## Ba4FeTaO8 (#65), (041) slab, BaO-terminated, with a half-occupied layer of Fe and 2 O beneath, from the bulk band edges
r2SCAN+U results
surface electron affinity (EA): 1.13 eV

## RbCoAsO4 (#148)
r2SCAN+U results
theoretical E_gap: 2.96 eV

## Ca2LuRuO6 (#14), at 300 K
r²SCAN results
median mean free path (MFP) of heat-conducting phonons: 48 nm
median group velocity of heat-carrying phonons: 3.3 km s⁻¹
median heat-carrier lifetime: 9.2 ps

## YPt2/diamond(110) Schottky junction
r²SCAN results
interfacial energy σ: 4.34 J/m^2

## face-centered cubic Al(111) deposited on monoclinic Zn2V2O7(110)
r2SCAN+rVV10 with HSE06 band edges results
remark: this method failed a lab check: a barrier's change between two metals on one substrate
electron Schottky barrier: 0.346 eV
hole Schottky barrier: 3.11 eV

## RaInP (#62)
r2SCAN+rVV10 results
Bader volume averaged over Ra sites: 32.3 Å^3
Bader volume averaged over In sites: 28.0 Å^3
Bader volume averaged over P sites: 34.9 Å^3

## LuCuS2 (Pnma)
r²SCAN results
average Lu Bader charge: 1.98 e
average Cu Bader charge: 0.50 e
average S Bader charge: -1.24 e

## YMn2Se4 (#63)
r²SCAN results
nearest-neighbour bond length d(Mn–Se): 2.54 angstrom
nearest-neighbour bond length d(Y–Se): 2.83 angstrom

## CdSn2O5 (#15), (10-1) slab
r2SCAN+rVV10 results
E_surf: 1.42 J/m^2

## CuNiMn4Se8 (#216)
r²SCAN results
density of states at the Fermi energy: 0.48 per eV per atom

## La2Pt4Al3Si (#115)
r²SCAN results
occupation n_5d per La atom: 2.1
centroid of the occupied La 5d PDOS (EF = 0): -2.72 eV
occupation n_4f per La atom: 0.2
centroid of the occupied La 4f PDOS (EF = 0): -2.14 eV
occupation n_5d per Pt atom: 9.0
centroid of the occupied Pt 5d PDOS (EF = 0): -3.90 eV

## Na4Mg5Al2SiP8 (#1)
HSEsol results
average volume per atom: 20.5 A^3/atom

## NbRu3Ge2 (#123)
r²SCAN results
average volume per atom: 14.3 A^3/atom

## olivine Mg2GeO4
GW (G₀W₀@r2SCAN) results
theoretical Eg (direct): 6.85 eV
Z_VBM: 0.79
quasiparticle weight at the conduction band minimum: 0.85
theoretical electronic band gap Eg with SOC included: 6.85 eV
theoretical direct gap Eg,dir with spin-orbit coupling included: 6.85 eV
lab value: Mg2GeO4 (spinel, Fd-3m): optical gap 5.1 eV (film, spectroscopic ellipsometry)

## SnO (Cmce)
PET-OMat-S+D3(BJ) (machine-learned potential) results
average volume per atom: 16.9 A^3/atom
lab value: SnO (P4/nmm): volume 17.46 Å³/atom (diffraction)

## BaCuSi2P3 (#11), (10-2) slab, BaCu-terminated, with Si2P beneath, from the bulk band edges
r²SCAN results
surface ionisation energy: 3.90 eV

## CaLaAgSi3 (#69)
r²SCAN results
temperature coefficient of resistivity at 300 K: 0.37 % per K
ρ(77 K): 9.4 uOhm cm
lowest 8 nm nanowire resistivity among the three axes at 300 K: 58 uOhm cm
300 K current-weighted mean free path of conduction electrons: 4.4 nm
Drude momentum relaxation time at 300 K: 8.5 fs
Wiedemann–Franz electronic thermal conductivity at 300 K: 12 W m⁻¹ K⁻¹

## TiHfSb (#139)
vdW-DF3-opt2 results
average volume per atom: 20.4 A^3/atom

## CaTi4N6 (Cmcm)
r²SCAN results
CBM effective mass: 1.10 m0

## HgCaC4N4S4 (I-4)
r²SCAN results
CBM effective mass: 1.75 m0

## Gd3Cu3Sb4 (I-43d)
r²SCAN results
spontaneous magnetization: 0.37 T

## AgAuCr2Se4 (P-6m2)
r²SCAN results
antiferromagnetic ordering temperature: 118 K
mean-field transition temperature TMF: 208 K
Curie–Weiss temperature: 169 K
magnon bandwidth: 55 meV
fastest spin-wave speed: 3.4 km s⁻¹
lowest magnon propagation speed: 2.7 km s⁻¹

## Sr2Ru2GeSi (#99)
r²SCAN results
interband part of Im ε(ω) at a photon energy of 3 eV: 9.1
interband part of Im ε(ω) at a photon energy of 5 eV: 6.4

## Co2RhTe6 (C2/m)
r²SCAN results
Fermi-level density of states g(EF) in the presence of SOC: 0.25 per eV per atom